Simulation summary

DFT-HSE06 gives Cs$_2$U(BO$_3$)$_2$ in R-3m a computed smallest direct gap of 3.12 eV.

DFT-HSE06 predicts that C4H8N2O in P21/c has a computed smallest direct gap of 6.29 eV and a computed fundamental gap including spin–orbit effects of 6.29 eV.

DFT-HSE06 gives the lithium nickel chromium oxide Li$_2$NiCr$_3$O$_8$ in R-3m a computed smallest direct gap of 0.99 eV.

DFT-HSE06 predicts that Tl2ZnCl4 in P21/m has a computed smallest direct gap of 4.60 eV, a computed fundamental gap including spin–orbit effects of 4.24 eV and a computed minimum direct band gap with spin-orbit coupling of 4.32 eV.

DFT-HSE06 gives the calcium manganese oxide CaMn$_2$O$_6$ in C2/m a computed smallest direct gap of 1.88 eV.

DFT-HSE06 gives CsTaW$_3$Te$_2$S$_6$ in P6$_3$/mmc a computed smallest direct gap of 1.62 eV.

DFT-HSE06 gives the cesium radium chromium fluoride CsRa$_2$Cr$_2$F$_{11}$ in I4/mmm a computed smallest direct gap of 5.91 eV and a computed fundamental gap including spin–orbit effects of 5.86 eV.

DFT-HSE06 gives Ca$_2$La$_8$Cr$_5$Ti$_5$O$_{30}$ in P-1 a computed smallest direct gap of 1.45 eV.

r²SCAN+rVV10 gives the cesium lead chloride Cs$_4$Pb$_3$Cl$_{10}$ in I4/mmm a computed smallest direct gap of 2.59 eV and a computed fundamental gap including spin–orbit effects of 1.52 eV.

DFT-HSE06 gives Tb(CH$_3$ON)$_2$(HCO$_2$)$_3$ in C2 (remark: 4f levels left out) a computed smallest direct gap of 6.51 eV.

DFT-HSE06 gives C$_{24}$H$_{32}$O$_5$ in P1 a computed smallest direct gap of 4.58 eV and a computed fundamental gap including spin–orbit effects of 4.58 eV.

DFT-HSE06 predicts that Rb2Ca2NpO6 in C2/m has a computed smallest direct gap of 4.32 eV.

DFT-HSE06 predicts that HfGeTe3 in Pnma has a computed smallest direct gap of 0.55 eV and a computed fundamental gap including spin–orbit effects of 0.35 eV.

DFT-HSE06 predicts that the lithium silver iodide Li$_2$AgI$_3$ in Cmc2$_1$ has a computed smallest direct gap of 4.18 eV and a D$_{calc}$ of 4.11 g cm⁻³.

DFT-HSE06 predicts that NaMnCrF6 in P321 has a computed smallest direct gap of 5.20 eV.

DFT-HSE06 predicts that the sodium strontium yttrium bromide NaSrYBr$_6$ in P-31c has a computed smallest direct gap of 5.40 eV and a computed fundamental gap including spin–orbit effects of 5.17 eV.

DFT-HSE06 gives the cobalt chromium selenide CoCr$_2$Se$_4$ in C2/m a computed smallest direct gap of 1.40 eV.

DFT-HSE06 gives Cs2LiPuBr6 in P-3m1 a computed smallest direct gap of 3.54 eV.

DFT-HSE06 predicts that C$_{32}$H$_{28}$Br$_2$N$_8$O$_2$ in P-1 has a computed smallest direct gap of 3.56 eV and a computed fundamental gap including spin–orbit effects of 3.55 eV.

DFT-HSE06 gives the tantalum niobium oxide TaNbO$_4$ in I4$_1$md a computed smallest direct gap of 1.25 eV, a computed fundamental gap including spin–orbit effects of 0.80 eV, a D$_{calc}$ of 7.96 g cm⁻³ and an energy above the convex hull of competing phases of 99 meV per atom.

DFT-HSE06 gives Cs2PmUSe4 in P2/m (remark: 4f levels left out) a computed smallest direct gap of 0.75 eV.

DFT-HSE06 predicts that the cesium neptunium selenide Cs$_2$NpSe$_3$ in C2/m has a computed smallest direct gap of 2.07 eV.

r²SCAN+rVV10 predicts that the lithium neodymium promethium telluride Li$_3$NdPm$_2$Te$_6$ in C2/m (remark: 4f levels left out) has a computed smallest direct gap of 1.67 eV, a computed fundamental gap including spin–orbit effects of 0.78 eV and a computed minimum direct band gap with spin-orbit coupling of 1.61 eV.

DFT-HSE06 predicts that K$_2$InCl$_5$·H$_2$O in Pnma has a computed smallest direct gap of 5.08 eV and a computed fundamental gap including spin–orbit effects of 5.08 eV.

DFT-HSE06 predicts that CsBa2LaBr8 in Pmmm has a computed smallest direct gap of 4.45 eV, a computed fundamental gap including spin–orbit effects of 4.40 eV and a computed minimum direct band gap with spin-orbit coupling of 4.40 eV.

DFT-HSE06 gives the potassium sodium chromium chloride K$_3$NaCr$_2$Cl$_9$ in P-3m1 a computed smallest direct gap of 0.51 eV.

DFT-HSE06 predicts that In4Sb2S9 in P-3c1 has a computed smallest direct gap of 1.54 eV, a computed fundamental gap including spin–orbit effects of 1.42 eV and a computed minimum direct band gap with spin-orbit coupling of 1.52 eV.

DFT-HSE06 predicts that Tl2InUI6 in R3 has a computed smallest direct gap of 2.80 eV.

r²SCAN+U predicts that the cerium iron indium chloride CeFeInCl$_6$ in P4$_2$nm has a computed smallest direct gap of 1.95 eV.

DFT-HSE06 gives AgO in P21/c a computed smallest direct gap of 1.08 eV.

DFT-HSE06 gives Rb2PmBiS4 in P2/m (remark: 4f levels left out) a computed smallest direct gap of 2.92 eV.

DFT-HSE06 gives α-NaVO$_3$ a computed smallest direct gap of 4.90 eV. In the lab, it shows a band gap of 3.1 eV (powder, 295 K, diffuse reflectance).